HSE06@PBE predicts that Cd₃SeTe₂ in Imm2 has a calculated Eg (direct) of 1.209 eV. r2SCAN+U predicts that TaMoO₄ in I4₁md has a density ρ of 7.85 g/cc. PBE predicts that MnFeCo in Pnma has an E_f of 0.1 eV/atom. HSE06 predicts that Ca₂InS₂Br₃ in C2/m has a calculated band gap of 2.8 eV. r2SCAN gives MgTlH₃ in Pm3̄m an E_f of 0.0 eV/atom. r2SCAN+rVV10 gives LiTl₂AgTe₂ in P4̄m2 a volume of 29 Å³/atom. r2SCAN gives the WAl₅(101̄0) surface in P6₃22 (8.5 Å film) a surface formation energy of 2.2 J/m^2. r2SCAN predicts that ordered Hf₀.₅Ti₀.₅O₂ in I4̄m2 has a density ρ of 6.32 g/cc, a formation energy ΔEcp relative to the most competing phases of 46 meV atom⁻¹ and an atomization energy per atom of 7.25 eV/atom. Experimentally, Hf0.5Ti0.5O2 (Pbcn) has a density of 7.21 g/cm³. the Bethe-Salpeter equation (on r2SCAN's bands) gives SrGeO₃ in P1̄ (gap: G0W0) a BSE-calculated electron–hole binding energy of the lowest-lying spin-singlet exciton of 0.865 eV. LDA gives ScCu2Si2 in I4/mmm an average DOS within approximately ±0.2 eV of the Fermi level of 0.226 states/eV per atom. r2SCAN gives NaTaWO₆ in R3 a highest Γ-point phonon frequency without LO–TO splitting of 1014 1/cm, a position of the strongest Raman peak between 120 and 400 cm⁻¹ of 172 1/cm, a Raman efficiency of the most intense line between 120 and 400 cm⁻¹ of 3153.5 10⁻⁹ per cm and steradian, a total Raman scattering efficiency in the 120–400 cm⁻¹ range (excluding LO modes) of 10038.6 10⁻⁹ per cm and steradian and an integrated intensity of the strongest Raman peak between 120 and 400 cm⁻¹ relative to the whole spectrum of 19 %. HSE06@PBE predicts that MgZn₂S₃ in I4̄m2 has a calculated Eg (direct) of 3.653 eV. PBEsol predicts that ZnSO₄ in F4̄3m (at 1.5 GPa) (remark: doubtful) has a directionally averaged hole effective mass (harmonic mean) of 6.689 m_e. EAM (force field) predicts that Pt2NiCu9 in P4/mmm (-1% biaxial strain in the (110) plane) has an E_strained − E_unstrained of 2.046 meV atom⁻¹ and a mean biaxial stress (tension positive) of -2.851 GPa. PBEsol with the coupling to phonons predicts that Li₂GeSi in P4/mmm has a Sommerfeld constant γ of 4.16 mJ/(mol K²). PBEsol predicts that O substituting for N in TiN in P63/mmc (1 in 18) has an a-axis lattice constant of 2.909 angstrom, a c of 5.080 angstrom, a ⟨dNN⟩ (dopant site, 6-fold coordination) of 2.146 angstrom and a change in average atomic volume of 0.078 %. PBEsol gives ScAl₂GaO₆ in Cm (remark: doubtful: the cell and its end members may not have kept one structure) a mixing energy relative to ScGa₃O₆ and ScAl₃O₆ in the Cm structure of 12.22 meV atom⁻¹. r2SCAN+rVV10 gives a V_Se× center in 2H beta-GaSe (Se-rich) a formation energy E_f of 3.2 eV. PBEsol gives ZnSiN₂ in R3̄m (-1.6% biaxial strain in the (0001) plane) a second-order elastic constant C13 of 115.8 GPa, a second-order elastic constant C33 of 542.9 GPa, a second-order elastic constant C44 of 67.98 GPa, an E_strained − E_unstrained of 9.810 meV atom⁻¹, a mean biaxial stress (tension positive) of -10.92 GPa and a Poisson's ratio (Voigt–Reuss–Hill average) of 0.289. PBE gives CuAu-ordered Ga₀.₅Al₀.₅N in P4̄m2 a calculated band gap of 2.6 eV. PET-OMAD-S (machine-learned potential) predicts that C in Fd-3m (+1.6% biaxial strain in the (001) plane) has an E_strained − E_unstrained of 9.214 meV atom⁻¹ and a mean biaxial stress (tension positive) of 16.39 GPa. r2SCAN gives Ba₃HfSb₂O₉ in P3m1 an E_f of -2.7 eV/atom. HSE06@PBE predicts that tetragonal LiBO₂ (-0.75% biaxial strain in the (001) plane) has a calculated Eg (direct) of 9.248 eV. In experiments on unstrained LiBO2 (P21/c), the optical gap is 7.56 eV (vacuum-UV transmission cutoff). r2SCAN+U gives KCuVF7 in C2/c a formation energy ΔEcp relative to the most competing phases of 13 meV atom⁻¹.